r²SCAN0 gives Ca3ZrSi2O9 (P21/c) a lattice parameter a of 7.345 Å, a b of 10.134 Å, a lattice parameter c of 10.391 Å and a beta of 91.11 degrees. rVV10 gives a bismuth-on-gallium substitution in hexagonal gallium telluride (1 in 16) a lattice parameter a of 4.189 Å, a lattice parameter c of 17.04 Å, a ⟨dNN⟩ (dopant site, 4-fold coordination) of 3.001 Å and a relative change in volume per atom of 1.772 %. HSE06 hybrid DFT predicts that a cobalt-on-aluminum substitution in delafossite silver aluminate (R-3m) (1 in 16) has a lattice parameter a of 2.886 Å, a lattice parameter c of 18.33 Å, a ⟨dNN⟩ (dopant site, 6-fold coordination) of 1.923 Å and a relative change in volume per atom of -0.113 %. r2SCAN meta-GGA predicts that Zn substituting for Ga in Na3GaF6 (R-3) (1 in 4) has a lattice parameter a of 5.636 Å, a lattice parameter c of 13.65 Å, a ⟨dNN⟩ (dopant site, 6-fold coordination) of 1.933 Å and a relative change in volume per atom of 0.381 %. HSE06+D3 predicts that dry ice (carbon dioxide) (at 1.5 GPa) has a lattice parameter a of 5.441 Å, a density of 1.815 g/cm³, a mean distance to the closest neighbouring atom of 1.161 Å, a minimum first-shell distance around O of 1.161 Å, a maximum first-shell bond length around oxygen of 1.161 Å and a ΔV/V0 of -12.16 %. Experimentally, CO2 (pyrite type, Pa-3) at ambient pressure has a = 5.63 Å (solid). Experimentally, CO2 (solid, Pa-3) at ambient pressure has a density of 1.56 g/cm³ (solid). r²SCAN+rVV10 predicts that Ta2WVS8 (P3m1) has a lattice parameter a of 3.257 Å, a lattice parameter c of 24.60 Å, a density of 6.271 g/cm³ and a mean distance to the closest neighbouring atom of 2.428 Å. r2SCAN meta-GGA predicts that P substituting for Se (next to 3 Mo and 1 Y) in YMo6Se8 (R-3) (1 in 16) has a lattice parameter a of 9.496 Å, a lattice parameter c of 11.80 Å, a ⟨dNN⟩ (dopant site, 4-fold coordination) of 2.508 Å and a relative change in volume per atom of -0.594 %. r²SCAN+D3(BJ) predicts that tetragonal tin monoxide has a lattice parameter a of 3.800 Å, a lattice parameter c of 4.769 Å, a density of 6.497 g/cm³, a mean distance to the closest neighbouring atom of 2.221 Å and a mean interlayer spacing ⟨d⟩ of 4.769 Å. As measured, SnO (P4/nmm) has a = 3.849, c = 4.894 Å (296 K, diffraction) and a density of 6.53 g/cm³ (specific gravity). r2SCAN meta-GGA gives a bismuth-on-tin substitution (next to 3 Ag and 6 Lu) in LuAgSn (P31m) (1 in 9) a lattice parameter a of 7.266 Å, a lattice parameter c of 4.463 Å, a ⟨dNN⟩ (dopant site, 9-fold coordination) of 3.071 Å and a relative change in volume per atom of 0.717 %. r2SCAN meta-GGA gives Ir2ZnGa (Fm-3m) a lattice parameter a of 6.017 Å, a density of 15.84 g/cm³ and a mean distance to the closest neighbouring atom of 2.605 Å. SCAN predicts that full-Heusler Ru2VSi has a lattice parameter a of 5.875 Å. HSE06 hybrid DFT predicts that Mg2RuH6 (Fm-3m) (+2% uniaxial strain along [111]) has a lattice parameter a of 6.603 Å, a density of 3.595 g/cm³, a mean distance to the closest neighbouring atom of 1.813 Å, a minimum first-shell distance around Ru of 1.670 Å, a maximum first-shell bond length around ruthenium of 1.670 Å and a ⟨ε⊥⟩ of -0.426 %. r2SCAN meta-GGA predicts that gamma′-NbCo3 has a lattice parameter a of 3.602 Å, a density of 9.584 g/cm³, a mean distance to the closest neighbouring atom of 2.547 Å and an average bond length from Co to its 12 closest atoms of 2.547 Å. r2SCAN meta-GGA predicts that an indium-on-magnesium substitution (10-fold site) in Mg4PtSn (R-3m) (2.08% In) has a lattice parameter a of 4.609 Å, a lattice parameter c of 22.49 Å, a ⟨dNN⟩ (dopant site, 10-fold coordination) of 3.028 Å and a relative change in volume per atom of -0.004 %. r2SCAN meta-GGA gives alpha-quartz germanium dioxide (P3121) (+0.8% uniaxial strain along [1-100]) a lattice parameter a of 5.015 Å, a lattice parameter c of 5.668 Å, a density of 4.245 g/cm³, a mean distance to the closest neighbouring atom of 1.743 Å, a minimum first-shell distance around O of 1.742 Å and a maximum first-shell bond length around oxygen of 1.749 Å. In experiments on unstrained GeO2 (hexagonal quartz-like, P3121), the density is 4.28 g/cm³. In experiments on unstrained GeO2 (low-quartz structure, hexagonal, P3121), a = 4.97, c = 5.65 Å. DFT (PBEsol) gives cubic Na3SbSe4 (I-43m) (at 4.5 GPa) a lattice parameter a of 7.062 Å, a density of 4.777 g/cm³, a mean distance to the closest neighbouring atom of 2.652 Å, a minimum first-shell distance around Na of 2.918 Å, a maximum first-shell bond length around sodium of 2.918 Å and a ΔV/V0 of -13.02 %. When Na3SbSe4 (I-43m) at ambient pressure is measured, a = 7.501 Å (diffraction). r2SCAN meta-GGA predicts that MgHg3SeTe3 (R3m) (+1.6% biaxial strain in the (0001) plane) has a lattice parameter a of 4.645 Å, a lattice parameter c of 43.91 Å, a density of 6.605 g/cm³, a mean distance to the closest neighbouring atom of 2.781 Å, a minimum first-shell distance around Hg of 2.683 Å and a maximum first-shell bond length around mercury of 2.858 Å. r2SCAN meta-GGA gives MgZr3 (P63/mmc) a lattice parameter a of 6.363 Å, a lattice parameter c of 5.143 Å, a density of 5.488 g/cm³ and a mean distance to the closest neighbouring atom of 3.137 Å. r2SCAN meta-GGA gives a cadmium-on-titanium substitution in Cr3Si-type Ti3Pt (8.33% Cd) a lattice parameter a of 5.045 Å, a ⟨dNN⟩ (dopant site, 14-fold coordination) of 2.950 Å and a relative change in volume per atom of 1.350 %. DFT (PBEsol) predicts that YAG (Y3Al5O12) (Ia-3d) has a lattice parameter a of 11.996 Å. As measured, it has a = 12 Å (cubic). optB86b-vdW gives HoAu3 (Pmmn) a lattice parameter a of 4.985 Å, a b of 6.098 Å and a lattice parameter c of 5.099 Å. When HoAu3 (Pmmn) is measured, a = 4.966, b = 6.06, c = 5.086 Å (diffraction, on the paper's own axes). r2SCAN meta-GGA gives In2GaP2Sb (I-4m2) (at 2 GPa) a lattice parameter a of 4.172 Å, a lattice parameter c of 17.81 Å, a density of 5.176 g/cm³, a mean distance to the closest neighbouring atom of 2.514 Å, a minimum first-shell distance around Sb of 2.736 Å and a maximum first-shell bond length around antimony of 2.736 Å. vdW-DF-cx gives SrCd2Sb2 (P-3m1) a lattice parameter a of 4.715 Å and a lattice parameter c of 7.728 Å. In experiments on it, a = 4.709, c = 7.822 Å (diffraction). r2SCAN meta-GGA predicts that a tin-on-vanadium substitution in B2 VRu (Pm-3m) (1 in 16) has a lattice parameter a of 3.002 Å, a ⟨dNN⟩ (dopant site, 8-fold coordination) of 2.682 Å and a relative change in volume per atom of 1.570 %.